Computed values

In2NAs (R3m, No. 160) was studied in r2SCAN, where its computed E_gap equals 0.0 eV.
Within PBEsol, AlBPSb (P3m1, No. 156) (under 3 GPa) is found to have a me* of 0.26 m_e.
Within VASP (PBE+U), the Ca center in a 800 nm layer of Ga21In15N36 doped at 4·10¹⁷ cm⁻³ is found to have an Et − Ev of 0.4558 eV, a base-10 logarithm of the SRH lifetime τ_SRH of -5.56 s and an open-circuit voltage of 1.49 V.
Within PBEsol, W2RuAl5 (P4/mmm, No. 123) is found to have a minimum optical phonon frequency ω_min at the Γ point (imaginary modes negative) of 55.50 cm^-1.
SrCuAs (P63/mmc, No. 194) was studied in r2SCAN, where its density ρ equals 5.61 g/cm^3, its decomposition energy ΔEd (compound minus competing phases) equals -83 meV/atom and its cohesive energy (E_coh) equals 3.80 eV atom⁻¹.
CsRbSn4 (F-43m, No. 216) was studied in r²SCAN, from the optical spectrum, where its Drude plasma energy ħω_p equals 6.23 eV.
Within r²SCAN+rVV10, Ba3InSe4Cl (I4/mcm) is found to have an atomic volume of 31 A^3/atom. In experiments on it, the volume is 30.39 Å³/atom (153 K, diffraction).
A sheet of GaS (two layers, turned 180°, S over a hollow) was studied in PBE+D3(BJ), where its interlayer binding energy of the bilayer equals 0.278 J/m2.
Within r2SCAN, Cs2CdGeTe4 (I-42m, No. 121) is found to have a density ρ of 5.06 g/cm^3, a decomposition energy ΔEd (compound minus competing phases) of 3 meV/atom and a cohesive energy (E_coh) of 2.68 eV atom⁻¹.
Within PET-OMAD-S (machine-learned potential), LiF (Fm-3m) (+0.5% uniaxial strain along [001]) is found to have a strain-induced change in total energy of 0.065 meV/atom and a longitudinal stress in uniaxial tension (+) or compression (−) of 0.531 GPa.
Within PBEsol, KLiSe (P4/nmm, No. 129) is found to have a minimum optical phonon frequency ω_min at the Γ point (imaginary modes negative) of 91.35 cm^-1, a mean phonon thermal conductivity κph at a temperature of 300 K of 3.498 W/m-K, a phonon thermal conductivity perpendicular to the c-axis at room temperature of 4.203 W/m-K, a c-axis component of the lattice thermal conductivity tensor at room temperature of 2.087 W/m-K and an orientation-averaged phonon thermal conductivity at room temperature for isotopically pure material of 3.687 W/m-K.
Within r2SCAN, MnCuSb (P4/nmm) is found to have a density ρ of 7.43 g/cm^3, a cohesive energy (E_coh) of 3.30 eV atom⁻¹ and a DOS at EF of 0.267 per eV per atom.
GdInBi (P4/nmm, No. 129) was studied in PBE, where its density ρ equals 8.89 g/cm^3, its decomposition energy ΔEd (compound minus competing phases) equals 81 meV/atom, its cohesive energy (E_coh) equals 3.38 eV atom⁻¹ and its DOS at EF equals 0.53 per eV per atom.
Within r2SCAN, HfTiSi4 (F222, No. 22) is found to have a minimum optical phonon frequency ω_min at the Γ point (imaginary modes negative) of 161.4 cm^-1.
Ra2SrCl6 (Immm) was studied in r2SCAN, where its electronic part of the relative permittivity (εel) equals 2.77.
Nb2B3 (Cmcm, No. 63) was studied in r2SCAN, where its computed E_gap equals 0.0 eV.